Computed values

Pt4Sb3As (space group P-6m2, hexagonal), 121Sb Mössbauer spectrum by r²SCAN -> average isomer shift relative to InSb -0.41 mm/s
SrCu2F8 (space group C2/m) by r2SCAN+rVV10 -> shear elastic modulus 9.5 GPa, tensile modulus 25.4 GPa, Poisson's ratio 0.34, crystal density 4.04 g/cm^3, bulk modulus B 8.8 GPa, universal elastic anisotropy (AU) 17
MgInGaS4 (space group I-4, tetragonal) by r²SCAN -> elastic constant C16 3.2 GPa
TaNi6In (space group P4/mmm), neutral Ni vacancy (next to 4 In and 8 Ni), 32-atom cell, from the pure elements by HSE (remark: doubtful: it includes the strain energy of another functional's geometry) -> E_f 0.94 eV
Ti4CoCuAl4 (space group Amm2, orthorhombic) by GGA-PBEsol -> longitudinal sound velocity vl (polycrystalline) 6.801 km/s, shear sound speed (polycrystalline) 3.767 km/s, Debye temperature from elastic wave velocities 512.3 K
Fe2Rh5Ga (space group Pbam, orthorhombic) by r²SCAN -> net magnetization 1.21 Bohr magnetons per atom
InGa4P3Sb2 (space group Imm2, orthorhombic), keeping the InGa4As3Sb2 lattice by r²SCAN -> ⟨dNN⟩ 2.528 Å, mean distance between the phosphorus site and the 4 closest atoms 2.503 Å
Ag2RhF8 (space group C2/m, monoclinic) by r²SCAN -> effective hole mass parallel to b 25 m0, hole effective mass at 12 degrees from the crystallographic c direction 34 m0
NaTlMoBr6 (space group P-31c, trigonal) by r2SCAN+SOC -> MAE per unit volume 0.053 MJ/m³, magnetocrystalline anisotropy energy 0.089 meV per magnetic atom
NiGeAs (space group Pmn2_1, orthorhombic) by r²SCAN -> crystal density 7.30 g/cm^3, ΔE vs. competing phases 37 meV/atom, cohesive energy (E_coh) 3.99 eV atom⁻¹, Fermi-level density of states 0.18 per eV per atom
Zn4OF6 (space group P4_2/nmc, tetragonal), holes by r2SCAN+SOC -> Seebeck coefficient α for a doping density of 1e+18/cm³ at 900 K 872 μV/K, Seebeck coefficient α for a doping density of 1e+19/cm³ at 900 K 673 μV/K, Seebeck coefficient α for a doping density of 1e+20/cm³ at 900 K 475 μV/K, Seebeck coefficient α for a doping density of 1e+21/cm³ at 900 K 277 μV/K
KAg2AsCl6 (space group R3, rhombohedral) by r2SCAN+rVV10 -> distance to the convex hull 62 meV/atom, cohesive energy (E_coh) 2.85 eV atom⁻¹, crystal density 3.51 g/cm^3
NdNi2Sb2 (space group P4/nmm, tetragonal) by r2SCAN, with a core hole -> average Ni 2p3/2 binding energy (core-hole method) 852.42 eV, range of Ni 2p3/2 core-level binding energies across sites 0.44 eV
SrAg3Al2 (space group Cmcm) by r²SCAN -> unscreened Drude plasma frequency ħω_p 3.97 eV, lowest unscreened intraband plasma energy over electric-field directions 3.69 eV, first (lowest) plasmon energy 8.75 eV, −Re(ε)/Im(ε) at a wavelength of 633 nm 0.36, αs (opaque sample) 38 %, daylight transmittance of a 10 nm film 28 %
CaYPtZn (space group Amm2, orthorhombic) by r²SCAN -> average Ca Bader charge 1.34 e, average Y Bader charge 1.62 e, average Pt Bader charge -2.06 e, average Zn Bader charge -0.90 e
V8SiGe3 (space group P422, tetragonal) by MACE-MPA-0 (machine-learned potential) -> volume 13.7 Å³/atom
V(110) on top of LiTaO3(10−10) by r2SCAN+rVV10 with HSE06 band edges -> electron barrier height 0.832 eV
Bi in place of Si at the interface of MoSi2(110) on Si(111), 0.49×10¹⁴ per cm² by r²SCAN (remark: an idealized interface; this method failed its lab check) -> change in n-type Schottky barrier height (doped − undoped) -0.06 eV
film of CaCrO4(101) (I4_1/amd) on GaAs(110) (F-43m) by r2SCAN+rVV10 -> separation work 0.60 J/m², shortest film–substrate distance 1.98 Å, interfacial dipole shift 1.19 eV
4H-SnS2 (space group P63mc), +2% uniaxial strain along [11-20], other dimensions held by LDA (VWN) -> calculated energy band gap 1.08 eV [measured: unstrained SnS2 (4-layer polytype, P63mc): band gap = 2.22 eV (optical absorption)]
hexagonal potassium hexafluoromanganate(IV) by r2SCAN+U shifted to the HSE06 gap -> threshold energy for direct absorption of 1 per micrometer 5.77 eV, calculated onset–gap separation (E_onset − E_gap) 0.04 eV, threshold energy for direct absorption of 10 per micrometer 6.56 eV, direct optical absorption coefficient α at λ = 589 nm 0.00 per μm, theoretical maximum power conversion efficiency of a 0.5 μm thick solar cell from direct absorption 0.0 %
Fe5Al8 (space group I-43m, cubic), Fe 2p core level, reference: LaFePO, in space group 129 by r²SCAN -> Fermi-referenced EB 707.20 eV, core-level ΔEb 0.40 eV, initial-state contribution to the core-level shift 0.49 eV, final-state part of the XPS binding energy shift -0.09 eV
Ba2PmMoO6 (space group C2/m, monoclinic) by r2SCAN+U (remark: 4f levels left out) -> distance to the convex hull 0.0 meV/atom, crystal density 6.55 g/cm^3, total magnetic moment μ_tot excluding 4f electrons 0.00 μB per formula unit
A15 V3Ni, -2% [111] uniaxial strain by MEAM (force field) -> E_strain 1.336 meV/atom, uniaxial stress (+ tensile, − compressive) -1.559 GPa